{"formula": "ordered Hf0.5Ti0.5O2", "sg": "No. 88", "case": "Fe(Hf)", "xc": "hybrid DFT (HSE06)", "transition level ε(0/+) measured from the VBM [eV]": 0.56, "transition level ε(0/+) measured down from the CBM [eV]": 4.40, "transition level ε(−/0) measured from the VBM [eV]": 0.64, "transition level ε(−/0) measured down from the CBM [eV]": 4.32, "transition level ε(2−/−) measured from the VBM [eV]": 3.10, "transition level ε(2−/−) measured down from the CBM [eV]": 1.86}
{"formula": "ZnSn2PbS4", "sg": "No. 8", "case": "biaxial ε∥ = -3%, (100) plane", "xc": "hybrid DFT (HSE06)", "atomic volume [Å³ per atom]": 25.1}
{"formula": "RhPS", "sg": "No. 29", "expt.": "RhPS (pyrite type): density 6.14 g/cm³ (298 K, X-ray density)", "xc": "DFT (r2SCAN)", "volumetric mass density [g/cm³]": 6.06, "ΔE vs. competing phases [meV/atom]": -215, "E_coh per atom [eV per atom]": 4.80}
{"formula": "In2AgAsS2", "sg": "No. 119", "case": "electron carriers", "xc": "HSE06 + SOC", "maximum power factor per unit relaxation time (PF/τ) at 300 K [×10¹⁰ W/(m K² s)]": 1.2, "maximum power factor per unit relaxation time (PF/τ) at 600 K [×10¹⁰ W/(m K² s)]": 3.4, "maximum power factor per unit relaxation time (PF/τ) at 900 K [×10¹⁰ W/(m K² s)]": 6.1}
{"formula": "IrMoV14", "sg": "No. 123", "xc": "DFT (r2SCAN)", "bulk elastic modulus [GPa]": 201}
{"formula": "cementite-type Pd3Si", "xc": "DFT (r2SCAN)", "bulk elastic modulus [GPa]": 175}
{"formula": "PtBa5Se4", "sg": "No. 139", "case": "absolute temperature 300 K", "xc": "r2SCAN+rVV10", "median group velocity of heat-carrying phonons along the direction of lowest thermal conductivity [km/s]": 1.3, "median τph (heat carriers, lowest-κ direction) [ps]": 24}
{"formula": "GdCrIrO6", "sg": "P-31c", "xc": "r2SCAN+U", "number of 5d electrons per gadolinium atom in filled states": 1.0, "centre of gravity of the occupied Gd 5d states with respect to the top of the valence band [eV]": -4.04, "number of 4f electrons per gadolinium atom in filled states": 7.1, "centre of gravity of the occupied Gd 4f states with respect to the top of the valence band [eV]": -3.50, "number of 3d electrons per chromium atom in filled states": 4.0, "centre of gravity of the occupied Cr 3d states with respect to the top of the valence band [eV]": -2.53}
{"formula": "In2Pd2Ba", "sg": "No. 139", "xc": "DFT (r2SCAN)", "small-sphere absorption in water over the 400–700 nm range [μm²/μm³]": 34, "small-sphere absorption in water over the 700–1350 nm range [μm²/μm³]": 5.1}
{"formula": "ordered MgS0.2Te0.8", "sg": "No. 44", "xc": "hybrid DFT (HSE06)", "computed bandgap [eV]": 2.86}
{"formula": "TiCe2Li3Se6", "sg": "No. 12", "xc": "hybrid DFT (HSE06)", "computed Eg (direct) [eV]": 2.32}
{"formula": "In2Al10AsP7Sb4", "sg": "Cm", "xc": "hybrid DFT (HSE06)", "computed bandgap [eV]": 0.77}
{"formula": "MgH2P2O6·4H2O", "sg": "No. 2", "xc": "r2SCAN+rVV10", "energy above the convex hull [meV/atom]": 37, "E_coh per atom [eV per atom]": 4.22, "volumetric mass density [g/cm³]": 2.05}
{"formula": "Ga5InAs6", "sg": "No. 156", "xc": "PET-OMat-S+D3(BJ) (machine-learned potential)", "bulk elastic modulus [GPa]": 63}
{"formula": "AlTiRh2(101) slab", "sg": "No. 139", "case": "outermost layer Rh, subsurface Al", "xc": "DFT (r2SCAN)", "vacuum work function [eV]": 4.44}
{"formula": "Sc2CuGe", "sg": "P21/m", "xc": "DFT (r2SCAN)", "stiffness matrix element C46 [GPa]": -2.2}
{"formula": "BiSbSTe2", "sg": "No. 1", "case": "neutral V(Sb) (6-fold site), simulation box of 30 atoms", "xc": "HSEsol", "remark": "doubtful: the k-mesh, or the interpolation on it, may be too coarse", "computed maximum bandgap in the neighbourhood of the Fermi energy [eV]": 0.734}
{"formula": "Zr3CP", "sg": "Cmcm", "xc": "DFT (r2SCAN)", "stiffness matrix element C44 [GPa]": 86.1, "stiffness matrix element C55 [GPa]": 124, "stiffness matrix element C66 [GPa]": 137}
{"formula": "hexagonal La2O3", "sg": "No. 164", "case": "N(O)", "xc": "hybrid DFT (HSE06)", "remark": "N_O(+4) may not be converged; the host may rearrange around N_O(+2)", "transition level ε(2+/4+) measured from the VBM [eV]": 1.66, "transition level ε(2+/4+) measured down from the CBM [eV]": 3.64}
{"formula": "Rh8Sr3B6", "sg": "No. 69", "xc": "r2SCAN + SOC", "remark": "The undoped crystal's own electrons and holes change the coefficient by 10 μV/K or more up to 10²¹ per cm³ at 300 K, up to 10²¹ at 600 K and up to 10²¹ at 900 K, and the second set's often at heavier doping and lower temperature too. Those values, of which some even have their sign reversed, hang on the overlap, and on giving electrons and holes the same relaxation time. r2SCAN can close a real gap. HSE06 gives these bands no gap", "thermoelectric power of the undoped crystal at 300 K with density-of-states scattering [μV/K]": -4, "thermoelectric power of the undoped crystal at 600 K with density-of-states scattering [μV/K]": -11, "thermoelectric power of the undoped crystal at 900 K with density-of-states scattering [μV/K]": -16}
{"formula": "ordered Zr0.25Ti0.75", "sg": "No. 194", "xc": "DFT (r2SCAN)", "enthalpy of formation [eV per atom]": 0.04}
{"formula": "Rh3CoV2", "sg": "No. 65", "xc": "DFT (r2SCAN)", "interband ε2 at 0.5 eV": 76, "interband ε2 at 0.75 eV": 50, "interband ε2 at 1 eV": 53, "interband ε2 at 1.25 eV": 58, "interband ε2 at 1.5 eV": 54, "interband ε2 at 2 eV": 44}
{"formula": "AlZrMg14", "sg": "No. 187", "xc": "DFT (r2SCAN)", "electron count per formula unit in the interstitial region": 0.25}
{"formula": "Cr3K2As3", "sg": "No. 38", "xc": "DFT (r2SCAN)", "number of 4p electrons per arsenic atom in filled states": 4.0, "DOS-weighted average of E − EF over occupied As 4p states [eV]": -2.61}
{"formula": "HfO2", "sg": "No. 29", "case": "Mg(Hf)–Ta(Hf)", "xc": "hybrid DFT (HSE06)", "binding energy of the complex for (Mg(Hf)–Ta(Hf)) (q = -1) from Mg(Hf) (q = -2) + Ta(Hf) (q = +1) (> 0 is attractive) [eV]": 0.50, "binding energy of the complex for (Mg(Hf)–Ta(Hf)) (q = -2) from Mg(Hf) (q = -2) + Ta(Hf) (q = 0) (> 0 is attractive) [eV]": 0.16}
{"formula": "aluminum antimonide (111)B grown on antimony telluride (0001)", "xc": "r2SCAN+rVV10", "ideal work of separation [J/m²]": 0.42, "minimum atom–atom distance between film and substrate [Å]": 2.68}
{"formula": "Na3InP2O8", "sg": "No. 12", "case": "hole carriers", "xc": "r2SCAN + SOC", "peak τ-scaled power factor σS²/τ at 300 K under the constraint abs(S) ≥ 100 μV K⁻¹ [×10¹⁰ W/(m K² s)]": 7.1}
{"formula": "SnSrK2Cl6", "sg": "No. 146", "xc": "r2SCAN+rVV10 shifted to the HSE06 gap", "long-wavelength refractive index": 1.74, "electronic dielectric constant": 3.02, "real refractive index (589 nm)": 1.78, "long-wavelength refractive-index anisotropy": 0.018, "optical anisotropy Δn (589 nm)": 0.018, "Abbe number Vd": 23}
{"formula": "C1b NiMnSb", "expt.": "saturation moment per atom 1.34 μB (polycrystal, 5 K, SQUID magnetometry)", "xc": "LAK", "magnetic moment [μB per atom]": 1.37}
{"formula": "CdAg2SiTe2Se2(113) slab", "sg": "No. 42", "case": "outermost layer Te, subsurface Si, from the bulk band edges", "xc": "r2SCAN+rVV10", "surface electron affinity χ [eV]": 4.60}
{"formula": "Ti3SbN", "sg": "No. 63", "xc": "DFT (r2SCAN)", "enthalpy of formation [eV per atom]": -1.11}
{"formula": "Li2ZrF6", "sg": "C2/c", "xc": "DFT (r2SCAN)", "main component Vzz of the EFG tensor at Li [×10²¹ V/m²]": -0.034, "EFG asymmetry parameter η at the Li site": 0.97, "magnitude of e²qQ/h at the Li site [MHz]": 0.033, "highest nuclear quadrupole resonance frequency of lithium [MHz]": 0.019, "main component Vzz of the EFG tensor at Zr [×10²¹ V/m²]": -9.14, "EFG asymmetry parameter η at the Zr site": 0.43}